Task: estimate the DFT-HSE06 result for AgInS₂ [#33].
Answer: calculated band gap 1.6 eV
As measured, it has a band gap of 1.98 eV (300 K, polarized electroreflectance).

Q: What does r2SCAN+rVV10 give for Fe_Al (site 3 of 3) in Co₅NiAl₆ [#10] (1 in every 18 substituted) (remark: doubtful)?
A: The density of states within about 0.4 eV of the Fermi level is 0.338 states/eV per atom, the spin polarisation near the Fermi level is 27.17 %, the net spin moment of the cell is 8.843 μB and the largest spin moment on one atom is 3.059 μB.

Q: What does r2SCAN+rVV10 shifted to the HSE06 gap give for CsInSnI₄ [#107]?
A: The calculated onset above band gap is 0.01 eV, the onset of direct absorption at 10 per μm is 1.90 eV, the direct absorption at 589 nm is 12 per μm and the efficiency of an ideal solar cell 0.5 μm thick by direct absorption is 32.6 %.

Task: estimate the r2SCAN+rVV10 with HSE06 band edges result for I4/mmm Ca4Bi2O(001) on P3221 SiO2(10-11), fit 2.
Answer: valence offset (film less substrate) 5.29 eV and conduction offset (film less substrate) -1.65 eV

Task: estimate the r2SCAN+rVV10 result for 119Sn Mössbauer spectroscopy of Ag₁₄Sn₂Te₉ [#2].
Answer: isomer shift against CaSnO3 or SnO2 (Sn) 3.42 mm/s, quadrupole splitting (Sn) 0.39 mm/s, field gradient Vzz (Sn) -4.46 ×10²¹ V/m² and field gradient's asymmetry (Sn) 0.60

Task: estimate the r2SCAN+rVV10 result for Cs₂Ca₂US₆ [#12].
Answer: distance to the next valence band 0.17 eV

Q: What does r2SCAN+U give for Na6MnO4 [P63mc]?
A: The vibrational free energy (50 K) is 45 meV/atom, the vibrational free energy (100 K) is 43 meV/atom, the vibrational free energy (200 K) is 30 meV/atom, the vibrational free energy (298 K) is 8 meV/atom, the vibrational free energy (600 K) is -101 meV/atom and the vibrational free energy (1000 K) is -303 meV/atom.

Q: What does DFT-r2SCAN give for K₂Nb₃O₅Cl₇ [#15]?
A: The distance to the next valence band is 0.00 eV.

Q: What does DFT-r2SCAN give for Co₂Ir [#63]?
A: The formation energy is 0.0 eV per atom.

Task: estimate the DFT-HSE06 result for Cs4RbKBi2 [P-6m2].
Answer: calculated least direct gap 0.60 eV, calculated band gap with spin-orbit coupling 0.11 eV and calculated least direct gap with spin-orbit coupling 0.11 eV

Q: What does a dielectric-dependent hybrid + SOC give for PbZrO3/Sr0.5Pb0.5ZrO3 on Ba0.5Pb0.5Zr0.5Sn0.5O3(001) (remark: this method failed a lab check: barrier for electrons)?
A: The electron barrier from the first layer into the second is 0.876 eV.

Task: estimate the DFT-r2SCAN result for KCeB₁₂ [#225].
Answer: energy above hull 0.0 meV/atom, cohesive energy 6.05 eV/atom and density 3.55 g/cm³